Ge6SSeTe4 [#156], -1% biaxial strain in the (0001) plane
functional: rVV10
cell volume per atom: 27 Å^3/atom

ZrAuSn2 [P4/mmm]
functional: DFT-r2SCAN
cell volume per atom: 21 Å^3/atom

roubaultite (Cu2U3O8(CO3)2(OH)2·4H2O)
functional: r²SCAN+U+rVV10
cell volume per atom: 11 Å^3/atom
measured: volume = 11.38 Å³/atom (diffraction)

ScNiIrGa [#119]
functional: DFT-r2SCAN
cell volume per atom: 14 Å^3/atom

Sr2ScNpO6 [P21/c]
functional: DFT-r2SCAN
cell volume per atom: 14 Å^3/atom

CoNi6Rh [#123]
functional: DFT-r2SCAN
cell volume per atom: 11 Å^3/atom

Sr4RhPt [#15]
functional: DFT-r2SCAN
cell volume per atom: 32 Å^3/atom

Ni3Zn2 [#43]
functional: DFT-r2SCAN
cell volume per atom: 11 Å^3/atom

Ta3W4Mo2 [#164]
functional: MACE-MPA-0 (machine-learned potential)
cell volume per atom: 17 Å^3/atom

CuCoTe4 [#12]
functional: DFT-r2SCAN
cell volume per atom: 24 Å^3/atom

KPdPS4 [P42/mnm]
functional: r²SCAN+rVV10
cell volume per atom: 27 Å^3/atom

ordered Pd3Te0.25Se0.25S0.5 [#44]
functional: DFT-PBEsol
cell volume per atom: 16 Å^3/atom

SnPt2S3Se3 [#156], -1.6% biaxial strain in the (0001) plane
functional: HSE06+D3
cell volume per atom: 21 Å^3/atom

ordered CaZr0.5Ti0.5SiO5 [#2]
functional: DFT-r2SCAN
cell volume per atom: 12 Å^3/atom

BaSnO3 [Pnma]
functional: DFT-r2SCAN
cell volume per atom: 18 Å^3/atom
measured: BaSnO3 (Pm-3m): volume = 13.87 Å³/atom (diffraction)

Sc5Pd4Pt [#123]
functional: DFT-r2SCAN
cell volume per atom: 18 Å^3/atom

HfTaMoIr [#216]
functional: DFT-r2SCAN
cell volume per atom: 17 Å^3/atom

V2O3 [#70]
functional: DFT-r2SCAN
cell volume per atom: 10 Å^3/atom
measured: V2O3 (R-3c): volume = 9.88 Å³/atom (diffraction)

alpha-Ta2C [P-3m1], +1.5% biaxial strain in the (11-20) plane
functional: DFT-PBEsol
cell volume per atom: 14 Å^3/atom
measured: unstrained Ta2C (P-3m1): volume = 13.77 Å³/atom (293 K, diffraction)

Ca2MnIr4P3 [#115]
functional: DFT-r2SCAN
cell volume per atom: 16 Å^3/atom

ZnSiAs2 [#115]
functional: r²SCAN+rVV10
cell volume per atom: 21 Å^3/atom

SrSnBi [#8]
functional: r²SCAN+rVV10
cell volume per atom: 33 Å^3/atom

ZrGa2Si [#123]
functional: DFT-r2SCAN
remark: doubtful: it relaxed to a cell whose proportions differ from the given one's by over 8%
cell volume per atom: 17 Å^3/atom

Mn3SnCl8 [#166]
functional: r²SCAN+U+rVV10
cell volume per atom: 25 Å^3/atom

PmMgIn2 [P4/mmm]
functional: r²SCAN+rVV10
cell volume per atom: 25 Å^3/atom

CaCuGe [#129]
functional: DFT-PBEsol
cell volume per atom: 19 Å^3/atom
measured: CaCuGe (Pna21): volume = 19.46 Å³/atom (diffraction)

NaMn3(CO3)4 [#155]
functional: r²SCAN+U
cell volume per atom: 11 Å^3/atom

ScPTe [Pmm2]
functional: r²SCAN+rVV10
cell volume per atom: 25 Å^3/atom

Ge [#122]
functional: DFT-r2SCAN
cell volume per atom: 21 Å^3/atom
measured: Ge (Fd-3m): volume = 22.64 Å³/atom (298 K, diffraction)

LuRhF6 [#225]
functional: DFT-r2SCAN
cell volume per atom: 17 Å^3/atom

KBiSnI6 [#149]
functional: r²SCAN+rVV10
cell volume per atom: 45 Å^3/atom

Ta2NbN5 [#63]
functional: DFT-r2SCAN
cell volume per atom: 13 Å^3/atom